## Hf1 O4 Si1 in F-43m, cubic
DFT-PBEsol results
arithmetic mean of the Voigt and Reuss shear moduli: 22.20 GPa
Hill-averaged Young's modulus: 62.51 GPa
second-order elastic constant C<sub>11</sub>: 132.4 GPa
second-order elastic constant C<sub>12</sub>: 103.0 GPa
second-order elastic constant C<sub>44</sub>: 29.26 GPa
expt.: Hf1 O4 Si1 (I41/amd): Young's modulus 297 GPa (powder, nanoindentation)

## C2 Hf1 Si1 in P3m1, trigonal
DFT-PBEsol results
arithmetic mean of the Voigt and Reuss shear moduli: 62.60 GPa
Hill-averaged Young's modulus: 167.6 GPa
second-order elastic constant C<sub>11</sub>: 288.9 GPa
second-order elastic constant C<sub>12</sub>: 103.4 GPa
second-order elastic constant C<sub>13</sub>: 133.2 GPa

## half-Heusler HfNiSn in F-43m, cubic
PET-OMAD-S (machine-learned potential) results
arithmetic mean of the Voigt and Reuss shear moduli: 70.10 GPa
Hill-averaged Young's modulus: 176.7 GPa
second-order elastic constant C<sub>11</sub>: 234.7 GPa
second-order elastic constant C<sub>12</sub>: 66.71 GPa
second-order elastic constant C<sub>44</sub>: 62.10 GPa
Poisson's ratio (Hill): 0.260
expt.: shear modulus 65.9 GPa (half-Heusler, isotropic polycrystal, printed as c44, RUS), Young's modulus 161.1 GPa (half-Heusler, polycrystal, RUS), Poisson's ratio 0.223 (half-Heusler, polycrystal, RUS)

## ordered NaMg<sub>0.75</sub>Zn<sub>0.25</sub>As in I-42m, tetragonal
DFT (LDA) results
arithmetic mean of the Voigt and Reuss shear moduli: 23.33 GPa
Hill-averaged Young's modulus: 58.52 GPa
maximum phonon frequency at Γ (simulation cell): 343.9 cm⁻¹
excess enthalpy over a mechanical mixture of P4/nmm NaMgAs and P4/nmm NaZnAs: -0.308 meV/atom
Poisson's ratio (Hill): 0.254
longitudinal wave velocity of the polycrystalline aggregate: 4.505 km/s

## zircon-type YAsO<sub>4</sub>
PET-OMAD-S (machine-learned potential) results
arithmetic mean of the Voigt and Reuss shear moduli: 56.67 GPa
Hill-averaged Young's modulus: 148.8 GPa
second-order elastic constant C<sub>11</sub>: 232.2 GPa
second-order elastic constant C<sub>12</sub>: 44.13 GPa
second-order elastic constant C<sub>13</sub>: 90.83 GPa
second-order elastic constant C<sub>33</sub>: 307.7 GPa

## C1 In1 Sc3 in Pm-3m, cubic, cell parameters taken from Ti<sub>3</sub>InC
PET-OMAD-S (machine-learned potential) results
arithmetic mean of the Voigt and Reuss shear moduli: 126.8 GPa
Hill-averaged Young's modulus: 317.2 GPa
second-order elastic constant C<sub>11</sub>: 423.6 GPa
second-order elastic constant C<sub>12</sub>: 106.2 GPa
second-order elastic constant C<sub>44</sub>: 109.1 GPa
Poisson's ratio (Hill): 0.251

## ZrNbMo2 in Fm-3m
MACE-MPA-0 (machine-learned potential) results
arithmetic mean of the Voigt and Reuss shear moduli: 24.99 GPa
Hill-averaged Young's modulus: 72.04 GPa
second-order elastic constant C<sub>11</sub>: 340.5 GPa
second-order elastic constant C<sub>12</sub>: 138.6 GPa
second-order elastic constant C<sub>44</sub>: 4.32 GPa
Poisson's ratio (Hill): 0.442

## potarite (PdHg) in P4/mmm, tetragonal
SevenNet-0 (machine-learned potential) results
arithmetic mean of the Voigt and Reuss shear moduli: 19.15 GPa
Hill-averaged Young's modulus: 54.31 GPa
second-order elastic constant C<sub>11</sub>: 127.2 GPa
second-order elastic constant C<sub>12</sub>: 95.08 GPa
second-order elastic constant C<sub>13</sub>: 105.0 GPa
second-order elastic constant C<sub>33</sub>: 131.9 GPa

## cubic Na<sub>2</sub>S
DFT-PBEsol results
arithmetic mean of the Voigt and Reuss shear moduli: 18.30 GPa
Hill-averaged Young's modulus: 45.57 GPa
second-order elastic constant C<sub>11</sub>: 55.72 GPa
second-order elastic constant C<sub>12</sub>: 16.81 GPa
second-order elastic constant C<sub>44</sub>: 17.57 GPa
expt.: C11 81.4 GPa (antifluorite), C12 33.4 GPa (antifluorite), C44 21.3 GPa (antifluorite)

## zinc-blende MgSe
DFT-PBEsol results
arithmetic mean of the Voigt and Reuss shear moduli: 14.97 GPa
Hill-averaged Young's modulus: 40.67 GPa
ΔE relative to the B1 phase: 50.59 meV/atom
Poisson's ratio (Hill): 0.358
longitudinal wave velocity of the polycrystalline aggregate: 4.544 km/s

## GaScN2 in R-3m, on the lattice of GaAlN2
PET-MAD-S 1.6 (machine-learned potential) results
arithmetic mean of the Voigt and Reuss shear moduli: 226.7 GPa
Hill-averaged Young's modulus: 580.0 GPa
second-order elastic constant C<sub>11</sub>: 749.5 GPa
second-order elastic constant C<sub>12</sub>: 293.5 GPa
second-order elastic constant C<sub>13</sub>: 284.9 GPa
second-order elastic constant C<sub>33</sub>: 720.9 GPa

## zinc-blende ZnSe in F-43m
DFT-PBEsol results
arithmetic mean of the Voigt and Reuss shear moduli: 28.72 GPa
Hill-averaged Young's modulus: 75.24 GPa
second-order elastic constant C<sub>11</sub>: 89.66 GPa
second-order elastic constant C<sub>12</sub>: 54.10 GPa
second-order elastic constant C<sub>44</sub>: 39.61 GPa
expt.: shear modulus 28.5 GPa (polycrystal), Young's modulus 75.4 GPa (polycrystal, ultrasonic pulse-echo overlap), C11 81 GPa (cubic ZnS structure), C12 52.4 GPa (zinc blende), C44 40.7 GPa (cubic, single crystal, 298 K)

## Pb1 Sn3 Te4 in Pm-3m, cubic
DFT-PBEsol results
arithmetic mean of the Voigt and Reuss shear moduli: 30.23 GPa
Hill-averaged Young's modulus: 74.87 GPa
maximum phonon frequency at Γ (simulation cell): 96.27 cm⁻¹
excess enthalpy over a mechanical mixture of Fm-3m PbTe and Fm-3m SnTe: 5.412 meV/atom
Poisson's ratio (Hill): 0.238
longitudinal wave velocity of the polycrystalline aggregate: 3.524 km/s

## TaRuRhAl in P4mm
PET-OMat-S (machine-learned potential) results
arithmetic mean of the Voigt and Reuss shear moduli: 70.80 GPa
Hill-averaged Young's modulus: 191.0 GPa
second-order elastic constant C<sub>11</sub>: 282.0 GPa
second-order elastic constant C<sub>12</sub>: 150.6 GPa
second-order elastic constant C<sub>13</sub>: 190.4 GPa
second-order elastic constant C<sub>33</sub>: 269.0 GPa

## C1 Li1 in Immm, orthorhombic, biaxial ε<sub>∥</sub> = +0.8%, (001) plane
DFT-PBEsol results
arithmetic mean of the Voigt and Reuss shear moduli: 29.27 GPa
Hill-averaged Young's modulus: 71.22 GPa
total energy per atom referenced to zero strain: 0.488 meV/atom
half-trace of the in-plane stress tensor (compression negative): 0.996 GPa
Poisson's ratio (Hill): 0.217

## rock-salt SrS
DFT-PBE results
arithmetic mean of the Voigt and Reuss shear moduli: 32.37 GPa
Hill-averaged Young's modulus: 79.48 GPa
second-order elastic constant C<sub>11</sub>: 108.2 GPa
second-order elastic constant C<sub>12</sub>: 18.85 GPa
second-order elastic constant C<sub>44</sub>: 26.04 GPa
maximum phonon frequency at Γ (simulation cell): 211.1 cm⁻¹